First-principles data

With mBEEF, we obtain for VIrO4 [Cmmm] (on the lattice of RuIrO4) a calculated band gap E_g of 0.00 eV.
With DFT-PBEsol, we obtain for orthorhombic Hg5STe4 [Imm2] ((010) plane strained biaxially by +1%) a calculated band gap E_g of 0.00 eV.
Calculations on Si3GeTe4I4 [P1] (-1.5% biaxial strain in the (010) plane) with HSE06+D3(BJ) yield a calculated band gap E_g of 1.31 eV.
With evGW0@r2SCAN, we obtain for tetragonal InScN2 [I-42d] a calculated band gap E_g of 2.77 eV.
With PBEsol+DMFT, we obtain for cubic Cr3Si [Pm-3n] ((111) plane strained biaxially by -2%) a calculated band gap E_g of 0.00 eV. As measured, unstrained Cr3Si (A15, Pm-3n) has a band gap of 0 eV (metallic, no gap).
Calculations on Hf2Ga2N [P63/mmc] with DFT-r2SCAN yield a calculated band gap E_g of 0.00 eV.
Calculations on orthorhombic InGa2N3 [Cmc2_1] with DFT-r2SCAN yield a calculated band gap E_g of 1.39 eV.
Calculations on cubic Pt4TiGa3Ge4 [P-43m] with DFT (LDA) yield a calculated band gap E_g of 0.00 eV.
With DFT-r2SCAN, we obtain for Y3ScSb3Te [Amm2] a calculated band gap E_g of 0.00 eV.
With r2SCANh, we obtain for tetragonal NaBiS2 [P4_12_12] a calculated band gap E_g of 1.98 eV. Experimentally, NaBiS2 (alloy, Fm-3m) has a band gap of 1.4 eV (nanostructure, optical absorption).
With DFT-PBEsol, we obtain for tetragonal AgGa5S4Se4 [P-42m] a calculated band gap E_g of 0.47 eV.
With DFT-HSE06, we obtain for cinnabar (HgS) [P3_121] a calculated band gap E_g of 2.21 eV. In experiments on it, the band gap is 2.0 eV (hexagonal, 300 K).
Calculations on monoclinic C10H10Ag3N3O12S2 [Pc] with r2SCAN+rVV10 yield a calculated band gap E_g of 2.73 eV.
Calculations on tetragonal ZnSe [P4_2/mnm] ((100) plane strained biaxially by -1.5%) with DFT-HSE06 yield a calculated band gap E_g of 2.54 eV. In experiments on unstrained ZnSe (sphalerite, F-43m), the band gap is 2.58 eV (at Γ).
With rVV10, we obtain for trigonal SbSe2 [P-3m1] (remark: doubtful: it relaxed to a cell whose proportions differ from the given one's by over 8%) a calculated band gap E_g of 0.00 eV.
Calculations on monoclinic TaAu5 [C2/m] ((001) plane strained biaxially by +3%) with DFT-PBEsol yield a calculated band gap E_g of 0.00 eV.
Calculations on monoclinic Y2MgMnO6 [P2_1/c] with DFT-HSE06 yield a calculated band gap E_g of 4.06 eV.
Calculations on hexagonal Ba2RhCuSb2 [P-6m2] with DFT-HSE06 yield a calculated band gap E_g of 0.00 eV.
Calculations on C15H14INO [P21] with DFT-HSE06 yield a calculated band gap E_g of 3.50 eV.
Calculations on ilmenite CdTiO3 (6 GPa) with GW (G0W0 from PBE) yield a calculated band gap E_g of 4.53 eV. Experimentally, CdTiO3 (R-3) has a band gap of 3.98 eV (film, 125.07 nm, UV-Vis transmission).
With DFT-HSE06, we obtain for monoclinic KCeSiSe4 [P2_1] a calculated band gap E_g of 2.94 eV.
With DFT-HSE06, we obtain for trigonal MgZn5S3Te3 [P3m1] a calculated band gap E_g of 1.17 eV.
With DFT-HSE06, we obtain for tetragonal La2FeAuN [P4/mmm] a calculated band gap E_g of 0.00 eV.
Calculations on rock-salt KI with r2SCAN+rVV10 yield a calculated band gap E_g of 4.58 eV. Experimentally, it has a band gap of 6.3 eV (direct).